Calculations on trigonal Ca₃Se₂Te (P3̄m1) with r²SCAN yield an entropy S at T = 298.15 K of 219.96 J/(mol K).
Calculations on C40 CrSi2 (P6222) with PET-OMAD-S (machine-learned potential) yield an entropy S at T = 298.15 K of 53.76 J/(mol K). As measured, it has a standard entropy of 13.96 cal/(mol K) (298 K).
With r²SCAN, we obtain for tetragonal Bi₂O₂Se (I4/mmm) (P = 2.5 GPa) an entropy S at T = 298.15 K of 166.95 J/(mol K). In experiments on Bi2O2Se (I4/mmm), the standard entropy is 179.9 J/(mol K) (298 K, temperature dependence of measured decomposition pressure).
Calculations on trigonal GaB₂NAs₂ (P3m1) with r²SCAN yield an entropy S at T = 298.15 K of 97.44 J/(mol K).
Calculations on tetragonal CaYSe₂ (calcium yttrium selenide) (P4/mmm) with r²SCAN yield an entropy S at T = 298.15 K of 140.04 J/(mol K).
Calculations on ZrN (P63/mmc) with r²SCAN yield an entropy S at T = 298.15 K of 35.40 J/(mol K). As measured, ZrN (cubic, Fm-3m) has a standard entropy of 38.9 J/(mol K) (298 K).
With PET-OMAD-S (machine-learned potential), we obtain for trigonal GeSi₅ (P3m1) an entropy S at T = 298.15 K of 133.44 J/(mol K).
Calculations on WC-type NbN (P6̄m2) (P = 2.5 GPa) with PBEsol yield an entropy S at T = 298.15 K of 27.64 J/(mol K). In the lab, NbN (phase not stated) at ambient pressure shows a standard entropy of 34.5 J/(mol K) (298 K).
Calculations on trigonal MgCd₂O₃ (magnesium cadmium oxide) (P3̄m1) with r²SCAN yield an entropy S at T = 298.15 K of 139.50 J/(mol K).
With PBEsol, we obtain for rhombohedral BaIn₂P₂ (barium indium phosphide) (R3̄m) an entropy S at T = 298.15 K of 182.20 J/(mol K).
With PET-OMAD-S (machine-learned potential), we obtain for trigonal Pb₂CdSe₃ (lead cadmium selenide) (P3̄m1) an entropy S at T = 298.15 K of 300.12 J/(mol K).
Calculations on rhombohedral TeO₃ (R3̄c) (P = 2 GPa) with PBEsol yield an entropy S at T = 298.15 K of 65.24 J/(mol K). In experiments on TeO3 (R-3c) at ambient pressure, the standard entropy is 63.48 J/(mol K) (298 K).
With PET-OMAD-S (machine-learned potential), we obtain for tetragonal ScAgS₂ (scandium silver sulfide) (P4̄2₁m) an entropy S at T = 298.15 K of 128.40 J/(mol K).
With PBEsol, we obtain for trigonal GaAl₂PAs₂ (P3m1) an entropy S at T = 298.15 K of 164.40 J/(mol K).
With PBEsol, we obtain for tetragonal ordered PbS₀.₇₅Se₀.₂₅ (P4/mmm) an entropy S at T = 298.15 K of 92.48 J/(mol K).
With PBEsol, we obtain for tetragonal intermetallic W₂IrRh (P4/mmm) an entropy S at T = 298.15 K of 137.52 J/(mol K).
Calculations on IrPt2 (P-3m1) with PBEsol yield an entropy S at T = 298.15 K of 117.96 J/(mol K).
With PET-OMAD-S (machine-learned potential), we obtain for rhombohedral intermetallic IrRh (R3̄m) an entropy S at T = 298.15 K of 64.20 J/(mol K).
Calculations on hcp Ba with PET-OMAD-S (machine-learned potential) yield an entropy S at T = 298.15 K of 63.89 J/(mol K). Experimentally, Ba (bcc, Im-3m) has a standard entropy of 62.8 J/(mol K) (298 K).
With PBEsol, we obtain for trigonal ordered In₀.₅Ga₀.₅Sb (P3m1) an entropy S at T = 298.15 K of 84.24 J/(mol K).
With PBEsol, we obtain for BaCuP (P-6m2) an entropy S at T = 298.15 K of 109.44 J/(mol K).
With PBEsol, we obtain for trigonal In₂GaN₃ (indium gallium nitride) (P3̄m1) an entropy S at T = 298.15 K of 142.08 J/(mol K).
With PET-OMAD-S (machine-learned potential), we obtain for tetragonal HfSnSe (hafnium tin selenide) (P4/nmm) an entropy S at T = 298.15 K of 116.10 J/(mol K).
With PET-OMAD-S (machine-learned potential), we obtain for trigonal ZrSi₂O₆ (P3̄1m) an entropy S at T = 298.15 K of 110.34 J/(mol K).